Computed values

As measured, Tl3BS3 (P21/m) has a volume of 24.98 Å³/atom (diffraction). the RPA on the volume (on r2SCAN's orbitals) gives Tl3BS3 (P21/m, No. 11) a RPA equilibrium volume of 24.87 A^3/atom.